Calculated properties

Calculations on MnPtZn₂ (space group I4/mmm, No. 139) with r2SCAN yield a states at the Fermi level of 0.25 per eV per atom.
Calculations on BaTi2O5 (space group C2) (at 300 K) with r2SCAN yield a median free path (heat carriers) of 30 nm, a median speed (heat carriers) of 3.3 km/s and a median lifetime (heat carriers) of 8.8 ps.
Calculations on CsRb₂NpF₆ (space group C2/m, No. 12) with r2SCAN yield a magnetisation of 0.19 T.
With r2SCAN, we obtain for Y₆AuS₅ (space group C2/m, No. 12) a nearest neighbours (Y–S) of 2.76 Å and a nearest neighbours (Y–Au) of 2.83 Å.
With r2SCAN, we obtain for the 99Ru Mössbauer spectrum of Zr4Ru2Rh (space group R-3m) an isomer shift against Ru metal (Ru) of 0.27 mm/s, a quadrupole coupling (Ru) of -0.04 mm/s, a field gradient Vzz (Ru) of -0.58 ×10²¹ V/m² and a field gradient's asymmetry (Ru) of 0.00.
Calculations on Sb₂S₃ (space group R3̄m, No. 166) with r2SCAN+rVV10 (remark: without LO-TO splitting) yield a highest zone-center phonon of 291 cm⁻¹.
With r2SCAN, we obtain for Na₃Ce₂TiS₆ (space group C2/m, No. 12) a formation energy of -1.9 eV per atom.
With r2SCAN + spin-orbit coupling, we obtain for electrons in the conduction band of Ba₂CaGa₂As₄ (space group C2/m, No. 12) (remark: The undoped crystal's own electrons and holes change the coefficient by 10 μV/K or more up to 10¹⁸ per cm³ at 300 K, up to 10¹⁹ at 600 K and up to 10²⁰ at 900 K, and the second set's often at heavier doping and lower temperature too. Those values hang on the gap, and on giving electrons and holes the same relaxation time. r2SCAN usually makes a gap too narrow. HSE06 gives these bands a gap of 0.52 eV) a Seebeck coefficient at 300 K (doping 1e+18 per cm³) of -358 μV/K, a Seebeck coefficient at 300 K (doping 1e+19 per cm³) of -226 μV/K, a Seebeck coefficient at 300 K (doping 1e+20 per cm³) of -107 μV/K and a Seebeck coefficient at 300 K (doping 1e+21 per cm³) of -12 μV/K.
Calculations on Eu₂HI₂F (space group P4̄m2, No. 115) with r2SCAN+rVV10 yield a magnetisation of 1.08 T.
Calculations on chalcopyrite AgFeSe₂ (space group I4̄2d, No. 122) with r2SCAN yield a magnetic moment of 0.0 μB per atom.
Calculations on Ca₃MgGa₃ (space group Cmcm, No. 63) with r2SCAN yield a plasma frequency of 3.21 eV, a rms Fermi velocity of 4.09 ×10⁵ m/s, a resistivity times mean free path of 21.2 ×10⁻¹⁶ Ω m², a lowest plasma frequency of 2.36 eV, a highest plasma frequency of 3.82 eV and a resistivity times mean free path along best axis of 15.3 ×10⁻¹⁶ Ω m².
Calculations on Cu4O3 (space group I41/amd) with HSE06 yield a sizes of the largest moments within atomic spheres (Cu) of 0.70 μB and a sizes of the largest moments within atomic spheres (O) of 0.14 μB. Measurements on it find an ordered moment of 0.46 μB (single crystal, for Cu, single-crystal neutron diffraction).
With HSE06, we obtain for SrO (space group P6₃/mmc, No. 194) (on the lattice of BaO) a calculated band gap of 3.3 eV. In experiments on unstrained SrO (Fm-3m), the band gap is 5.7 eV.
Calculations on the silicon–tellurium anti-site defect pair in ZrSiTe (space group P4/nmm, No. 129) (charge: 0) with r2SCAN+rVV10 yield an energy to exchange two nearby atoms of 2.75 eV.
Calculations on Al₂CS (space group P4̄m2, No. 115) with r2SCAN yield a largest shear thickness coupling k2 of 0.1 %, a largest clamped film e31f of 0.15 C/m² and a largest harvesting figure of 0.23 GPa.
With r2SCAN+rVV10 with HSE06 band edges, we obtain for the YCuO₂(112̄0)/HfS₂(0001) heterojunction a valence offset (film less substrate) of 0.72 eV and a conduction offset (film less substrate) of 2.80 eV.